AlN was studied in PET-OMAD-S (machine-learned potential), where its direction-averaged lattice contribution to the thermal conductivity at 300 K equals 277.4 W m⁻¹ K⁻¹, its 300 K lattice thermal conductivity (LTC) transverse to the c axis equals 287.6 W m⁻¹ K⁻¹, its lattice thermal conductivity κL along c at 300 K equals 256.9 W m⁻¹ K⁻¹ and its isotopically pure lattice thermal conductivity κ_pure at 300 K, averaged over x, y and z equals 277.7 W m⁻¹ K⁻¹. When it is measured, the thermal conductivity is 285 W/(m K) (hexagonal), the thermal conductivity is 170 W/(m K) (packaging ceramic) and the thermal conductivity is 180 W/(m K) (wurtzite, ceramic).
LiSbTe2 in R-3m was studied in PBEsol, where its mean atomic volume equals 27.4 Å³ per atom.
Within PBE+D3(BJ), a sheet of 3R-S2W in R3m (2 layers) is found to have an energy of cleavage of 0.58 J/m^2.
LaRbSe2 in R-3m was studied in LDA (VWN), where its computed bandgap equals 2.12 eV.
CdCu4Sr4 in P-3m1 was studied in r2SCAN, for the best-conducting or the mean polarisation, where its lowest plasmon energy ħω_p (highest-conductivity or averaged polarization) equals 7.74 eV.
MgO was studied in PBEsol, where its G_Hill equals 125.0 GPa, its Hill-averaged Young's modulus equals 296.5 GPa, its second-order elastic constant C11 equals 292.0 GPa, its second-order elastic constant C12 equals 90.36 GPa and its second-order elastic constant C44 equals 144.2 GPa. As measured, it has a shear modulus of 129.4 GPa (periclase, 298 K, Voigt-Reuss-Hill average), a Young's modulus of 320 GPa (cubic), a C11 of 289 GPa (single crystal, 293 K), a C12 of 95.1 GPa (periclase, single crystal, 298 K) and a C44 of 155.8 GPa (single crystal, 300 K).
F7YYb2 in C2/c was studied in r2SCANh, where its formation energy from the elements equals -4.26 eV atom⁻¹.
ClF2HPb in P21/m was studied in r2SCAN+rVV10, where its formation energy from the elements equals -1.92 eV atom⁻¹.
Within r2SCAN+U, CrO12OsSr4Tc2 in P4/m is found to have a mean atomic volume of 12.1 Å³ per atom.
Within r2SCAN+U, AlO6Sr2U in Fm-3m is found to have a volumetric mass density of 6.75 g/cm^3.
Within r2SCAN, KCu2Mo2Cl9 in P-6 is found to have a max. atomic moment of 1.74 Bohr magnetons and a μ_0M_s of 0.00 T.
La3Re2O10 in C2/m was studied in r2SCAN, where its volumetric mass density equals 7.87 g/cm^3, its energy above the convex hull of competing phases equals -33 meV atom⁻¹ and its E_coh per atom equals 6.54 eV atom⁻¹.